β-PbF2: calculated and measured properties

Static dielectric constant
- calculated, HSE06: 40.8
- calculated, r2SCAN+D3: 28.4
- calculated, B3LYP: 39
- calculated, PBE0: 39.4
- calculated, HSEsol: 33.5
- calculated, LDA: 24.3
- calculated, PBE+D3: 29.6
- calculated, revPBE+D3: 32.7
- calculated, r2SCAN+D4: 35.1
- calculated, PBE: 34.88
- calculated, r²SCAN: 30.7
- calculated, r2SCAN+rVV10: 26.9
- calculated, PBEsol: 27.41
- calculated, BLYP: 32.65
- expt.: 29.3 (cubic, temperature doubtful, printed as about 20 K)

Mean speed of sound
- calculated, r²SCAN: 2 km/s
- expt.: 1.94 km/s (Debye-model mean phonon velocity)

Bulk modulus
- calculated, HSE06: 71.4 GPa
- calculated, PBEsol: 77.36 GPa
- calculated, PBE0: 72 GPa
- calculated, SCAN: 81.1 GPa
- calculated, LDA: 87.9 GPa
- calculated, OFR2: 78.7 GPa
- calculated, rev-vdW-DF2: 71.5 GPa
- calculated, r2SCAN+rVV10: 81 GPa
- calculated, PBE: 67.49 GPa
- calculated, r²SCAN: 77 GPa
- calculated, revTPSS: 72 GPa
- calculated, revPBE+D3: 64.3 GPa
- calculated, PET-MAD, Reuss's bound at 300 K, on a structure that the potential relaxed and DFT didn't: 69 GPa
- calculated, r2SCAN0: 79.1 GPa
- expt.: 63 GPa (at 296 K, from adiabatic elastic data)
- expt.: 60.17 GPa (fluorite, single crystal, 298 K, adiabatic, resonance)

Density
- calculated, PBE: 7.56 g/cm³
- calculated, r2SCAN+rVV10: 7.96 g/cm³
- calculated, LDA: 8.294 g/cm³
- calculated, HSE06+D3: 7.91 g/cm³
- calculated, HSE06: 7.72 g/cm³
- calculated, r²SCAN: 7.84 g/cm³
- calculated, r2SCANh: 7.88 g/cm³
- calculated, PBEsol: 7.959 g/cm³
- expt.: 7.763 g/cm³ (fluorite, single crystal, 291 K)
- expt.: 7.79 g/cm³ (fluorite, single crystal, 300 K, X-ray density)
- expt.: 7.66 g/cm³ (CaF2 type)
- expt.: 7658 kg/m³, or 7.658 g/cm³ (cubic, fluorite type (C1))

C44
- calculated, PBE: 20.35 GPa
- calculated, LAK: 23 GPa
- calculated, PBE+D3: 20.9 GPa
- calculated, LDA: 24.39 GPa
- calculated, BEEF-vdW: 19.1 GPa
- calculated, B3LYP: 22 GPa
- calculated, r2SCAN0: 24.9 GPa
- calculated, PBE0: 22.9 GPa
- calculated, HSE06: 22.7 GPa
- calculated, MS2: 21.9 GPa
- calculated, HSE06+D3: 23.5 GPa
- calculated, r²SCAN: 23.2 GPa
- calculated, vdW-DF2: 20 GPa
- calculated, PBEsol: 22.44 GPa
- expt.: 24.54 GPa (cubic, single crystal, 300 K)

Entropy at 300 K
- calculated, PET-OMAD-S (machine-learned potential): 114.5 J/(K mol PbF2)
- calculated, PBEsol: 110.6 J/(K mol PbF2)
- calculated, PBE: 115.7 J/(K mol PbF2)
- calculated, r²SCAN: 109.9 J/(K mol PbF2)
- expt.: 114.43 J/(mol K) (standard entropy, beta)
- expt.: 27.35 cal/(mol K) (standard entropy, β, 298 K)